Calculated properties

## PdAgBr6 (C2/m), +1% biaxial strain in the (001) plane
TASK results
N(E) within ~0.2 eV of E_F: 0.351 states/eV per atom

## C16H14I2N2 (P21/c, no. 14)
HSE06 results
calculated energy band gap: 3.9 eV

## KEu4S5 (C2/m)
r2SCAN+rVV10 results
E_f: -2.3 eV atom⁻¹

## Hf2BiAs (P63/mmc)
r²SCAN results
elastic stiffness constant C11: 163 GPa
elastic stiffness constant C12: 79.4 GPa
elastic stiffness constant C13: 89.7 GPa
elastic stiffness constant C33: 182 GPa
elastic stiffness constant C44: 101 GPa

## Gd3ScO6 (Cmc21, no. 36)
r²SCAN results
cell volume per atom: 14 Å^3/atom

## Ca3AlGa2Si2NbO14 (C2)
PBEsol results
remark: without LO-TO splitting
highest-frequency Γ mode without LO–TO splitting: 974 cm-1

## CaFe3O(PO4)3 (P21/m, no. 11)
HSE06 results
calculated energy band gap: 3.3 eV

## beta-Cu2V2O7 (C2/c)
r2SCAN shifted to the HSE06 gap results
RI (long-wavelength limit): 2.09
ion-clamped dielectric constant: 4.36
refractive index at 589 nm: 2.17
Δn(λ → ∞): 0.241
refractive-index anisotropy at 589 nm: 0.282
Abbe number: 18
lab value: refractive index = 2.055 (β, at 589 nm)

## Sr2Pb (Cmce, no. 64)
r²SCAN results
magnetization M: 0.0 μB/atom

## film of Nb2Se3(10-1) on Bi12GeO20(110), fit 2
r2SCAN+rVV10 results
remark: this method failed a lab check: work of separation
work of separation: 0.474 J/m²

## hexagonal tantalum diboride, at 300 K
r²SCAN results
remark: metallic, and in good metals electrons carry most of the heat; the lattice part leaves out scattering by electrons, so may be too high
electronic thermal conductivity from the Wiedemann–Franz law at 300 K: 62 W m-1 K-1
phonon thermal conductivity: 51 W m-1 K-1
lattice thermal conductivity without isotope scattering: 56 W m-1 K-1
lattice contribution to the thermal conductivity with 100 nm grains: 26 W m-1 K-1
phonon thermal diffusivity D_ph: 17 mm²/s
C_V/V: 3.00 MJ/(m³ K)
heat-capacity-weighted relative anharmonic linewidth (% of phonon frequency): 0.47
lab value: thermal conductivity = 10.9 W/(m K) (highest literature value, may be lowered by porosity and impurities)

## mitrofanovite Pt3Te4 (R-3m)
HSE12s results
N(E) within ~0.4 eV of E_F: 0.267 states/eV per atom

## ε-Ti2N (P42/mnm)
r²SCAN results
N(E) within ~0.2 eV of E_F: 0.453 states/eV per atom
polarization-averaged intraband plasma energy: 3.913 eV
intraband plasma energy for polarisation parallel to the basal plane: 3.086 eV
free-carrier plasma energy in the c direction: 5.184 eV
product of resistivity and electron mean free path, averaged over directions: 13.05 10⁻¹⁶ Ω m²
ρλ perpendicular to the c-axis: 21.13 10⁻¹⁶ Ω m²

## BiHg4S2Cl5 (P21, no. 4)
r2SCAN+rVV10 results
bulk modulus B: 24 GPa

## MnCoB2 (Pmc21, no. 26)
r²SCAN results
volumetric mass density: 7.01 g/cm3
decomposition energy ΔE_d (compound minus competing phases): 63 meV per atom
cohesion energy: 5.40 eV atom⁻¹
DOS(E_F): 0.39 per eV per atom

## 3R-molybdenum disulphide, v(S), site 3a at 0 0 0.42
r2SCAN+rVV10 with HSE06 band edges results
zero-phonon line for hole capture in charge state -1: 0.94 eV
relaxation energy E_rel (hole capture, initial charge -1): 0.08 eV
emission peak energy for radiative hole capture in charge state -1: 0.87 eV
full width at half maximum of the emission band at 300 K for hole capture at charge -1: 0.15 eV

## SrCd3Br8 (R-3m, no. 166)
r2SCAN+rVV10 results
strontium electric field gradient (V_zz): 1.92 ×10²¹ V/m²
electric field gradient asymmetry η at the strontium nucleus: 0.00
magnitude of the Sr quadrupole coupling constant: 14.2 MHz
highest NQR transition frequency for Sr: 2.36 MHz
cadmium electric field gradient (V_zz): 2.32 ×10²¹ V/m²
electric field gradient asymmetry η at the cadmium nucleus: 0.82

## α-manganese sesquioxide (Pbca, no. 61)
r2SCANh results
cell volume per atom: 10 Å^3/atom
lab value: volume = 10.43 Å³/atom (diffraction)

## BaTi4O9 (Pmmn), O vacancy, site 4e at 0.25 0.6 0.94
HSE06 results
remark: further charges may be stable
relaxation energy E_rel (hole capture, initial charge +1): 1.19 eV
⟨ħω⟩ (h⁺ capture, initial q = +1): 82 meV
HR factor S, lower limit (h⁺ capture, charge state +1): 14.6
emission peak energy for radiative hole capture in charge state +1: 2.53 eV
full width at half maximum of the emission band at 300 K for hole capture at charge +1: 0.77 eV

## BaBi2O6 (P-31m, no. 162), K(Ba)
DD-RSH-CAM results
ε(+1/0) − E_v: 1.76 eV
E_c − ε(+1/0): 2.43 eV
ε(0/−1) − E_v: 2.16 eV
E_c − ε(0/−1): 2.03 eV

## Li2CeYSe4 (P2/m, no. 10)
r²SCAN results
Ce atomic magnetic moment μ(Ce): 1.01 μ_B

## LaMg4Cu (P-62m, no. 189)
r²SCAN results
D(E_F): 0.64 per eV per atom

## barium trimolybdate (P21/c, no. 14), v(O), site 4e at 0.11 0.61 0.66, in the growth that favours it most
r2SCAN with HSE06 band edges results
remark: further charges may be stable
defect formation energy at mid-gap: -0.26 eV

## InAl5PAs5 (Pmm2, no. 25), at 8 GPa
PBEsol results
lowest ω_opt(Γ) (< 0 if imaginary): 41.97 cm-1
Tr(κ_L)/3 at 300 K: 14.32 W m-1 K-1
average lattice thermal conductivity of the isotopically pure crystal at 300 K: 14.33 W m-1 K-1